{"compound": "Fe(110) in contact with ZrO2(100) (polar orthorhombic hafnia type)", "method": "r2SCAN+rVV10 with HSE06 band edges", "electron barrier [eV]": 1.39}
{"compound": "Fe4O3F5", "space_group": "Imm2, No. 44", "method": "r2SCAN+U", "effective density of valence states at 300 K [per cm³]": 1.1e+21, "distance to the next valence band of its spin [eV]": 0.90, "distance to the valence top of the other spin [eV]": 0.96}
{"compound": "Ir2Mg5La", "space_group": "Immm, No. 71", "method": "DFT (r2SCAN)", "shear modulus [GPa]": 32.8, "Young's modulus [GPa]": 84.9, "Poisson ratio": 0.29, "density [g/cm³]": 6.31, "hydrostatic bulk modulus [GPa]": 68.1, "universal anisotropy index": 0.81}
{"compound": "Ga4ZnAu3La2", "space_group": "P-4m2, No. 115", "method": "DFT (r2SCAN)", "interband ε2 (0.5 eV)": 52, "interband ε2 (0.75 eV)": 30, "interband ε2 (1 eV)": 28, "interband ε2 (1.25 eV)": 21, "interband ε2 (1.5 eV)": 20, "interband ε2 (2 eV)": 19}
{"compound": "Pt3Ni12Fe", "space_group": "P4/mmm, No. 123", "method": "r2SCAN + spin-orbit coupling", "spin magnetisation [T]": 0.86}
{"compound": "AlMgCsH6", "space_group": "Imma, No. 74", "method": "DFT (r2SCAN)", "nearest neighbours (Al–H) [Å]": 1.72, "nearest neighbours (Mg–H) [Å]": 1.90, "nearest neighbours (Cs–H) [Å]": 2.96}
{"compound": "LaPd3Se4", "space_group": "Pm-3n", "method": "DFT (r2SCAN)", "shear modulus [GPa]": 28, "Young's modulus [GPa]": 75}
{"compound": "Cu3PdLa2As4", "space_group": "C222, No. 21", "system": "Au dopant on a Cu site (Au_Cu) (4-fold site), 1 in 9", "method": "DFT (r2SCAN)", "substitution energy [eV]": 0.16}
{"compound": "BiSe2", "space_group": "C2/m, No. 12", "method": "r2SCAN+rVV10", "nearest neighbours (Se–Se) [Å]": 2.42, "nearest neighbours (Bi–Se) [Å]": 2.71}
{"compound": "monoclinic ZrO2", "space_group": "P21/c", "system": "Ge on Zr's site next to La on Zr's site", "method": "DFT (r2SCAN)", "metastable transition level above valence band (-1/-2) [eV]": 3.76, "metastable transition level above valence band (-2/-3) [eV]": 3.09}
{"compound": "RaAcAgS3", "space_group": "C2/m", "method": "r2SCAN + spin-orbit coupling", "r2SCAN gap with the coupling [eV]": 1.59}
{"compound": "AuRbCl4", "space_group": "C2/c, No. 15", "method": "r2SCAN+rVV10", "field gradient Vzz (Rb) [×10²¹ V/m²]": 1.81, "field gradient's asymmetry (Rb)": 0.42, "quadrupole coupling size (Rb) [MHz]": 5.83, "highest NQR line (Rb) [MHz]": 3.00}
{"compound": "In4IrMg", "space_group": "I4/mcm, No. 140", "method": "DFT (r2SCAN)", "states at the Fermi level [per eV per atom]": 0.40}
{"compound": "AgCd2AlSe4", "space_group": "Pmm2", "method": "hybrid DFT (HSE06)", "remark": "doubtful: it includes the strain energy of another functional's geometry", "energy relative to the I-42m order [meV/atom]": 63.21}
{"compound": "La5Si3 contact on InP(001)", "method": "r2SCAN with HSE06 band edges", "remark": "this method failed its lab check", "electron barrier [eV]": 0.10, "hole barrier [eV]": 1.23}
{"compound": "Hf3SiO8", "space_group": "I-42m, No. 121", "system": "neutral O vacancy (V_O), site 8i at 0.2 0.2 0.42, O-rich", "method": "DFT (r2SCAN)", "unrelaxed formation energy [eV]": 6.64, "change of net moment [μB]": 0.0}
{"compound": "V2CsI8", "space_group": "P-1, No. 2", "method": "r2SCAN+U+rVV10", "states at the Fermi level [per eV per atom]": 0.58}
{"compound": "InAl2Co4Mn", "space_group": "Pmmm, No. 47", "method": "PET-OMat-S (machine-learned potential)", "formation energy [eV/atom]": -0.23}
{"compound": "SnSrLi2S4", "space_group": "I-42m, No. 121", "system": "at 600 K", "method": "DFT (r2SCAN)", "lattice thermal conductivity within one 100 nm grain (a) [W/(m K)]": 1.2, "lattice thermal conductivity within one 100 nm grain (b) [W/(m K)]": 1.2, "lattice thermal conductivity within one 100 nm grain (c) [W/(m K)]": 0.87}
{"compound": "Ba2Si3O8", "space_group": "P2_1/c, No. 14", "system": "K dopant on a Ba site (K_Ba), site 4e at 0.08 0.23 0.11", "method": "DD-RSH-CAM", "remark": "further charges may be stable", "transition level above valence band (0/-1) [eV]": 2.73, "transition level below conduction band (0/-1) [eV]": 6.02}
{"compound": "Ti3Na2O7", "space_group": "P2_1/m, No. 11", "method": "DFT (r2SCAN)", "density [g/cm³]": 3.46, "energy above competing phases [meV/atom]": 8, "cohesive energy [eV/atom]": 6.03, "measured": "density 3.425 g/cm³ (298 K)"}
{"compound": "ordered W0.5Mo0.5Se2", "space_group": "Cmm2, No. 35", "system": "Re dopant on a Mo site (Re_Mo)", "method": "r2SCAN+rVV10 with HSE06 band edges", "transition level above valence band (+1/0) [eV]": 1.30, "transition level below conduction band (+1/0) [eV]": 0.20}
{"compound": "Sn2CuHf", "space_group": "P4/nmm, No. 129", "method": "DFT (r2SCAN)", "bulk modulus [GPa]": 105}
{"compound": "NaCuO", "space_group": "I4/mmm", "method": "hybrid DFT (HSE06)", "calculated least direct gap [eV]": 2.81, "calculated band gap with spin-orbit coupling [eV]": 2.67}
{"compound": "Al2BeGeN4", "space_group": "Pc, No. 7", "method": "G0W0 from r2SCAN (with r2SCAN's spin-orbit coupling added)", "calculated least direct gap by G0W0 with spin-orbit coupling [eV]": 6.01, "calculated excess of the least direct gap over the band gap by G0W0 with spin-orbit coupling [eV]": 0.00}
{"compound": "Ca2Pd5Zn2Bi", "space_group": "P4/mbm", "method": "DFT (r2SCAN)", "states at the Fermi level [per eV per atom]": 0.21}
{"compound": "crystalline TaZr gate on amorphous HfSiO4, interfacial oxygen 2 nm⁻²", "method": "DFT (r2SCAN)", "remark": "a learned potential made the glass", "work function of the parted electrode [eV]": 3.350, "unrelaxed work of separation [J/m²]": 2.480}
{"compound": "Pd2RhSc3", "space_group": "P4/mmm, No. 123", "method": "DFT (r2SCAN)", "states at the Fermi level per eV per atom of its element (Sc 3d)": 0.50, "states at the Fermi level per eV per atom of its element (Rh 4d)": 0.47, "states at the Fermi level per eV per atom of its element (Pd 4d)": 0.18}
{"compound": "CoZrSi", "space_group": "P4/nmm, No. 129", "method": "DFT (r2SCAN)", "volume [Å³/atom]": 14.9}
{"compound": "Bi2Mg2Ac", "space_group": "P-3m1, No. 164", "method": "r2SCAN+rVV10", "bulk modulus [GPa]": 45}
{"compound": "HgCdTe2", "space_group": "R3m", "system": "(10-14) surface, ending in half a plane of HgCd over 2 Te", "method": "r2SCAN+rVV10", "mean surface energy [J/m²]": 0.34, "mean tensile surface stress averaged over directions [N/m]": 0.2}
{"compound": "GaFeMnV", "space_group": "F-43m, No. 216", "system": "+3.6% uniaxial strain along [111], other dimensions held", "method": "DFT (r2SCAN)", "remark": "doubtful", "magnetic moment [μB/atom]": 1.10, "measured": "unstrained GaFeMnV (alloy, disordered L2_1-type Heusler, Fe/Mn mixed 50:50, Fm-3m): saturation moment per atom 0.23 μB (5 K, isothermal magnetization)"}